Formula & Space group & System & Theory & Remark & Average volume per atom [Å3/atom] & measured \\
\hline
monoclinic SrFeTeO$_{6}$ & C2 & - & r2SCAN+U & - & 13.7 & - \\
monoclinic LaYO$_{2}$(O$_{2}$) & P2$_{1}$/m & - & DFT (r2SCAN) & - & 14.0 & - \\
rhombohedral Ge$_{3}$Sn$_{2}$S$_{2}$Te$_{3}$ & R3m & - & DFT (PBEsol) & - & 25.1 & - \\
monoclinic InSe & C2/m & +1.5% biaxial strain in the (100) plane & PET-MAD-S 1.6+D3(BJ) (machine-learned potential) & doubtful: it relaxed to a cell whose proportions differ from the given one's by over 8% & 27.5 & - \\
tetragonal MoB & I4$_{1}$/amd & at 6 GPa & DFT (PBEsol) & - & 10.0 & MoB (I41/amd) at ambient pressure: volume = 10.23 Å³/atom (diffraction) \\
orthorhombic Ca$_{2}$Fe$_{2}$O$_{7}$ & Imma & - & r2SCAN+U & - & 11.0 & - \\
cubic Ru$_{7}$Co & Fm-3m & - & SevenNet-l3i5 (machine-learned potential) & - & 13.6 & - \\
orthorhombic SmFeSb$_{3}$ & Pbcm & - & DFT (r2SCAN) & - & 24.4 & volume = 23.31 Å³/atom (298 K, diffraction) \\
tetragonal Zr$_{5}$NbRu$_{4}$ & P4/mmm & - & DFT (r2SCAN) & - & 17.9 & - \\
VW & Pm-3m & - & DFT (r2SCAN) & - & 14.4 & - \\
monoclinic C$_{8}$H$_{8}$Br$_{2}$Pt & P2$_{1}$/c & - & r2SCAN+rVV10 & - & 11.7 & - \\
triclinic C$_{16}$H$_{24}$N$_{6}$O$_{22}$ & P-1 & - & r2SCAN+rVV10 & - & 8.6 & - \\